{"compound": "defect chalcopyrite zinc aluminum telluride (ZnAl2Te4)", "method": "r2SCAN+rVV10, harmonic", "maximum phonon energy ħω_max (r²SCAN) [cm-1]": 344, "lattice vibrational entropy (r2SCAN, T = 298 K) [J/(mol K)]": 264.6, "softest unstable phonon frequency calculated with the r2SCAN functional (negative, or 0 if there is none) [cm-1]": 0, "RMS displacement of Te along one axis at 0 K (r2SCAN) [angstrom]": 0.0407, "tellurium phonon band centre ωav (r2SCAN) [cm-1]": 106, "average force constant of the Te atoms from the r2SCAN meta-GGA [N/m]": 114}
{"compound": "Rb₃Ce₃CdS₈", "space_group": "R3̄m, #166", "method": "r2SCAN+rVV10", "E_above_hull [meV atom⁻¹]": 59, "E_coh [eV atom⁻¹]": 4.54, "density of states at the Fermi level [per eV per atom]": 0.92, "γ_bare [mJ/(mol K²)]": 32.7, "theoretical density [g/cm^3]": 3.94}
{"compound": "Ni₅GeP₂", "space_group": "Immm, #71", "method": "r2SCAN", "E_above_hull [meV atom⁻¹]": 68, "E_coh [eV atom⁻¹]": 4.63, "density of states at the Fermi level [per eV per atom]": 0.59, "γ_bare [mJ/(mol K²)]": 11.04, "theoretical density [g/cm^3]": 7.52}
{"compound": "Re₃As₇", "space_group": "Im3̄m, #229", "method": "r2SCAN", "S_vib at 50 K [J/(mol K)]": 21, "S_vib at 100 K [J/(mol K)]": 91, "S_vib at 200 K [J/(mol K)]": 220, "S_vib at 298 K [J/(mol K)]": 310, "S_vib at 600 K [J/(mol K)]": 478, "S_vib at 1000 K [J/(mol K)]": 604, "lab value": "standard entropy 336.81 J/(mol K) (single crystal, 298.15 K)"}
{"compound": "Sc2GaN3", "space_group": "P-3m1", "method": "PET-OMAD-S (machine-learned potential)", "S(298.15 K) [J/(mol K)]": 104.16}
{"compound": "Pd₂Au", "space_group": "Immm, #71", "method": "r2SCAN", "E_above_hull [meV atom⁻¹]": 13, "E_coh [eV atom⁻¹]": 3.94, "density of states at the Fermi level [per eV per atom]": 1.10, "γ_bare [mJ/(mol K²)]": 7.80, "theoretical density [g/cm^3]": 14.38, "ΔHf (incl. SOC) [eV atom⁻¹]": -0.073}
{"compound": "Ca₂CuGa₂", "space_group": "C2/m, #12", "method": "r2SCAN", "E_above_hull [meV atom⁻¹]": 20, "E_coh [eV atom⁻¹]": 3.17, "density of states at the Fermi level [per eV per atom]": 0.49, "γ_bare [mJ/(mol K²)]": 5.75, "theoretical density [g/cm^3]": 4.27}
{"compound": "Pd₈Al₂₁:Co (5 Co_Pd per 16 Pd sites)", "method": "r2SCAN", "excess volume relative to the pure elements [%]": -2.80, "heat of formation (ΔH_form) [eV/atom]": -0.515, "energy above the convex hull of competing phases [eV/atom]": 0.0061}
{"compound": "B2 rubidium chloride (RbCl)", "method": "r2SCAN+rVV10", "S_vib at 50 K [J/(mol K)]": 15.4, "S_vib at 100 K [J/(mol K)]": 39.6, "S_vib at 200 K [J/(mol K)]": 70.8, "S_vib at 298 K [J/(mol K)]": 90.0, "S_vib at 600 K [J/(mol K)]": 124.6, "S_vib at 1000 K [J/(mol K)]": 150.0, "lab value": "RbCl (Fm-3m): standard entropy 95.9 J/(mol K) (298.15 K, evaluated compilation)"}
{"compound": "YCuSi₃", "space_group": "P2/m, #10", "method": "r2SCAN", "E_above_hull [meV atom⁻¹]": 79, "E_coh [eV atom⁻¹]": 4.86, "density of states at the Fermi level [per eV per atom]": 0.16, "γ_bare [mJ/(mol K²)]": 1.90, "theoretical density [g/cm^3]": 4.63}
{"compound": "MnRhTeO₆", "space_group": "P3̄1c, #163", "method": "r2SCAN+U", "constant-volume heat capacity (Cv, 50 K) [J/(mol K)]": 19.8, "constant-volume heat capacity (Cv, 100 K) [J/(mol K)]": 61.2, "constant-volume heat capacity (Cv, 200 K) [J/(mol K)]": 128.7, "constant-volume heat capacity (Cv, 298 K) [J/(mol K)]": 167.4, "constant-volume heat capacity (Cv, 600 K) [J/(mol K)]": 207.0, "constant-volume heat capacity (Cv, 1000 K) [J/(mol K)]": 217.8}
{"compound": "SrAg2Au", "space_group": "R3m", "method": "r2SCAN", "E_above_hull [meV atom⁻¹]": 71, "E_coh [eV atom⁻¹]": 3.10, "density of states at the Fermi level [per eV per atom]": 0.31, "γ_bare [mJ/(mol K²)]": 2.96, "theoretical density [g/cm^3]": 8.45, "ΔHf (incl. SOC) [eV atom⁻¹]": -0.358}
{"compound": "Mg₃TiIr₄", "space_group": "P4/mmm, #123", "method": "PBEsol+DMFT", "linear specific heat coefficient γ [mJ/(mol K²)]": 7.432}
{"compound": "Gd₂HfO₅", "space_group": "C2/c, #15", "method": "r2SCAN", "S_vib at 50 K [J/(mol K)]": 19.2, "S_vib at 100 K [J/(mol K)]": 57.6, "S_vib at 200 K [J/(mol K)]": 131.2, "S_vib at 298 K [J/(mol K)]": 190.4, "S_vib at 600 K [J/(mol K)]": 314.4, "S_vib at 1000 K [J/(mol K)]": 412.8}
{"compound": "ordered SrCu₂As₀.₅P₁.₅", "space_group": "P4̄m2, #115", "method": "r2SCAN", "E_above_hull [meV atom⁻¹]": 32, "E_coh [eV atom⁻¹]": 3.84, "density of states at the Fermi level [per eV per atom]": 0.33, "γ_bare [mJ/(mol K²)]": 3.90, "theoretical density [g/cm^3]": 5.76}
{"compound": "VNi5", "space_group": "Cmmm", "method": "PBEsol+DMFT", "linear specific heat coefficient γ [mJ/(mol K²)]": 19.182}